Cl substituting for O in Mg3WO6 (space group R-3) (site 18f at 0.02 0.2 0.4, in the growth that favours it most) was studied in r2SCAN with HSE06 band edges (remark: further charges may be stable), where its formation energy in the +1 charge state with the Fermi level at the valence band maximum equals -1.82 eV and its formation energy in the 0 charge state with the Fermi level at the valence band maximum equals 1.82 eV. The (130) surface of Cs2Hg3I8 (space group Cm) was studied in DFT (r2SCAN), where its surface energy equals 0.1 J/m². HfZr2TiCu2 (space group P4mm) was studied in DFT (r2SCAN), where its 11 component of the elastic stiffness tensor in Voigt notation equals 190 GPa, its 12 component of the elastic stiffness tensor in Voigt notation equals 69.1 GPa, its 13 component of the elastic stiffness tensor in Voigt notation equals 100 GPa, its 33 component of the elastic stiffness tensor in Voigt notation equals 167 GPa, its 44 component of the elastic stiffness tensor in Voigt notation equals 64.1 GPa and its 66 component of the elastic stiffness tensor in Voigt notation equals 43.5 GPa. Rb2SnBr2I2 (space group I4/mmm) (on the lattice of Rb2GeBr2I2) was studied in hybrid DFT (HSE06), where its elastic stiffness constant C13 equals 9.12 GPa, its elastic stiffness constant C33 equals 33.26 GPa, its elastic stiffness constant C44 equals 1.98 GPa and its ν_VRH equals 0.361. BiAlCl6 (space group P21/c) was studied in r2SCAN+rVV10, where its square root of the a-axis mean-square displacement of Bi at 298 K equals 0.137 angstrom, its b-axis RMS displacement of Bi at 298 K equals 0.146 angstrom, its square root of the c-axis mean-square displacement (MSD) of Bi at 298 K equals 0.170 angstrom, its square root of the a-axis mean-square displacement of Al at 298 K equals 0.156 angstrom, its b-axis RMS displacement of Al at 298 K equals 0.138 angstrom and its square root of the c-axis mean-square displacement (MSD) of Al at 298 K equals 0.173 angstrom. HfRhCuAl (space group F-43m) was studied in r2SCAN+SOC, where its average volume per atom equals 15 Å3/atom. Within AM05, BaSrRu4Ge2AsP (space group Amm2) is found to have a computed E_gap of 0.0 eV. Y4SnTe4 (space group C2/m) was studied in hybrid DFT (HSE06), where its computed E_gap equals 0.0 eV. CaSe2O6 (space group P21/c) was studied in DFT (r2SCAN), where its average volume per atom equals 17 Å3/atom. Experimentally, Mg2Ni (P6222) has a formation enthalpy of -36.3 kJ/mol (calorimetry). Within DFT (r2SCAN), hexagonal Mg2Ni (space group P6222) is found to have a formation enthalpy of -0.1 eV per atom. Within DFT (r2SCAN), V3GeC (space group Cmcm) is found to have an average volume per atom of 12 Å3/atom. F substituting for O in Sr2Al2O5 (space group Ima2) (site 8c at 0.14 0.05 0.49, in the growth that favours it most) was studied in r2SCAN with HSE06 band edges (remark: further charges may be stable), where its formation energy in the +1 charge state with the Fermi level at the valence band maximum equals -2.57 eV. Within DFT (r2SCAN), NdTm3S6 (space group P21/m) (at 300 K) is found to have a phonon thermal conductivity (κph) of 3.6 W/m-K, an isotopically pure lattice thermal conductivity of 3.6 W/m-K, a κL at 100 nm grain size of 2.4 W/m-K, a lattice thermal diffusivity of 2.1 mm²/s, a volumetric specific heat at constant volume of 1.67 MJ/(m³ K) and a heat-capacity-weighted anharmonic phonon linewidth as a percentage of frequency of 1.7. Within DFT (r2SCAN), Ga5PAsSb3 (space group R3m) is found to have a lowest zone-center optical phonon frequency (negative if imaginary) of 37.52 cm⁻¹. Within DFT (r2SCAN), YTaCo2 (space group P4/mmm) is found to have an EFG tensor eigenvalue Vzz for Y of -8.43 ×10²¹ V/m², a ηQ(Y) of 0.00, an EFG tensor eigenvalue Vzz for Ta of 15.1 ×10²¹ V/m², a ηQ(Ta) of 0.00, a size of the Ta NMR quadrupolar coupling CQ of 1156 MHz and a Ta NQR frequency ν_NQR (highest line) of 248 MHz. Y5Pd2Te2 (space group Cmce) was studied in DFT (r2SCAN), where its density ρ equals 6.35 g cm⁻³, its energy above the lowest-energy combination of other phases equals 20 meV per atom, its cohesive energy equals 4.80 eV per atom and its DOS at EF equals 0.82 per eV per atom. The (10-10) surface plane of Rh2Pt7 (space group P-31m) (12.4 Å film) was studied in DFT (PBEsol), where its N(E) within ~0.2 eV of EF equals 1.882 states/eV per atom. Within hybrid DFT (HSE06), the (0001) surface of Ti2FeNiSb2 (space group R3m) (ending in Ti over Fe, from the bulk band edges) is found to have a surface ionisation energy of 3.9 eV. A vacancy on the Li sublattice in Li2Pt(IO3)6 (space group P3) (site 1b at 1/3 2/3 0.45) was studied in r2SCAN with HSE06 band edges (remark: further charges may be stable), where its number of unpaired spins in charge state 0 equals 1 and its number of unpaired spins in charge state -1 equals 0.00. C substituting for Al in a-Al3NO3 was studied in hybrid DFT (HSE06) (remark: this method missed its lab check in oxides; a learned potential made the glass), where its standard deviation of the site distribution of vertical levels for the 0 to +1 transition, referenced to the valence band top equals 1.10 eV and its standard deviation of the site distribution of vertical levels for the 0 to -1 transition, referenced to the valence band top equals 1.11 eV. Ti3Co (space group Imm2) was studied in DFT (PBEsol), where its lowest zone-center optical phonon frequency (negative if imaginary) equals 121.5 cm⁻¹. LiSr2ScSi2 (space group Ibam) was studied in DFT (r2SCAN), where its average Li Bader charge equals 0.85 e, its average Sr Bader charge equals 1.33 e, its average Sc Bader charge equals 1.45 e and its average Si Bader charge equals -2.48 e. Within hybrid DFT (HSE06), ZnCr2TiO6 (space group R3) is found to have a computed E_gap of 3.8 eV. Ag3CrO4F (space group P-43m) was studied in DFT (r2SCAN), where its mean vibrational wavenumber of the Ag sublattice equals 69 cm⁻¹, its mean vibrational wavenumber of the Cr sublattice equals 423 cm⁻¹, its mean vibrational wavenumber of the O sublattice equals 402 cm⁻¹ and its mean vibrational wavenumber of the F sublattice equals 189 cm⁻¹.